DFT results

Q: What does GGA-PBEsol give for SmScSi (I4/mmm)?
A: The unit-cell edge length a is 4.241 Å, the lattice parameter c is 15.68 Å, the D$_{calc}$ is 5.263 g/cm³, the mean nearest-neighbour (NN) spacing is 2.938 Å, the minimum first-shell coordination distance d$_{min}$ of Sm is 3.128 Å and the longest Sm bond length in the first coordination shell is 3.762 Å.
In the lab, it shows a = 4.255, c = 15.56 Å (diffraction).